First-principles data

We ran r²SCAN on Sr₂BiRuO₆ (space group #14) (at 300 K) and found that its frequency below which heat is carried (50%) is 63 cm-1 and its frequency below which heat is carried (90%) is 405 cm-1. We ran r2SCAN with HSE06 band edges on Ga vacancy in Ag2Ga2Se3S (space group C2) (in the growth that favours it most) and found that its formation energy with Fermi level at valence band top (charge +3) is 1.95 eV, its formation energy with Fermi level at valence band top (charge +2) is 1.86 eV, its formation energy with Fermi level at valence band top (charge +1) is 1.89 eV, its formation energy with Fermi level at valence band top (charge 0) is 2.02 eV, its formation energy with Fermi level at valence band top (charge -1) is 2.76 eV and its formation energy with Fermi level at valence band top (charge -3) is 4.92 eV. We ran r2SCAN+rVV10 on C₇H₆FNO₄ (space group #15) and found that its mean on site force constant (C) is 842 N/m, its mean on site force constant (H) is 213 N/m, its mean on site force constant (O) is 498 N/m, its mean on site force constant (N) is 852 N/m and its mean on site force constant (F) is 84 N/m. We ran PET-OMat-S (machine-learned potential) on the (010) surface plane of TmSeO₃Cl (space group #62) (6.9 Å film) and found that its surface energy is 0.35 J/m2. We ran r²SCAN on Ba₄Rh₃NbO₁₂ (space group #166) and found that its calculated band gap is 0.00 eV. When magnesium metagermanate ilmenite is calculated with r²SCAN, the shear modulus is 108 GPa, the Young's modulus is 271 GPa, the Poisson ratio is 0.26, the density is 4.96 g/cm³, the hydrostatic bulk modulus is 186 GPa and the universal anisotropy index is 0.34. When MgGeO3 (R-3) is measured, the density is 4.97 g/cm³ (ilmenite) and the bulk modulus is 180 GPa (single crystal, high-pressure single-crystal X-ray diffraction). We ran HSE on Sr₂CaSbBr₃ (space group #123) and found that its calculated widest gap near the Fermi level is 2.247 eV and its calculated gap between filled and empty levels is 2.247 eV. When La₃Al₂Ge₂ (space group #12) is calculated with r²SCAN, the colour CIELAB (L*) is 75, the colour CIELAB (a*) is -1, the colour CIELAB (b*) is 3 and the colour CIELAB (C*) is 3. When the (100) surface plane of gersdorffite (nickel arsenic sulfide) (space group #198) (AsS termination above 2 Ni) is calculated with r²SCAN, the surface energy is 0.55 J/m2. We ran r²SCAN on Sr2AlRuO6 (space group Fm-3m) and found that its electron density of states mass is 1.9 m_e, its effective density of conduction states at 300 K is 6.7e+19 per cm³, its distance to the next conduction band of its spin is 0.57 eV, its hole mass is 1.9 m_e, its hole density of states mass is 3.0 m_e and its effective density of valence states at 300 K is 1.3e+20 per cm³. We ran r²SCAN on Y₂CuZn₁₆ (space group #160) and found that its permittivity at 633 nm (ε1) is 0.52 and its permittivity at 633 nm (ε2) is 22. We ran r2SCAN+rVV10 on HfO₂(100) [Pca2₁] covered by Bi₂Se₃(0001) [R3̄m] and found that its work of separation is 0.36 J/m², its shortest distance across is 3.02 Å and its interface dipole is -0.62 eV. When Ca₂ZnIn₂ (space group #38) is calculated with r²SCAN, the nearest neighbours (Zn–In) is 2.72 Å, the nearest neighbours (Ca–In) is 3.23 Å and the nearest neighbours (Ca–Zn) is 3.23 Å. When the junction between MgS and GeSn (3.125% Sn) (substrate: GaAs(110)) is calculated with HSE06 + SOC, the hole barrier from the first layer into the second is -3.376 eV, the calculated first layer's gap is 4.532 eV and the calculated second layer's gap is 0.579 eV. When RuOs (space group #187) is calculated with r²SCAN, the bulk modulus is 386 GPa. When VFe₁₄Co (space group #65) is calculated with r²SCAN, the mean Bader basin volume (V) is 10.1 Å³, the mean Bader basin volume (Fe) is 11.8 Å³ and the mean Bader basin volume (Co) is 12.2 Å³.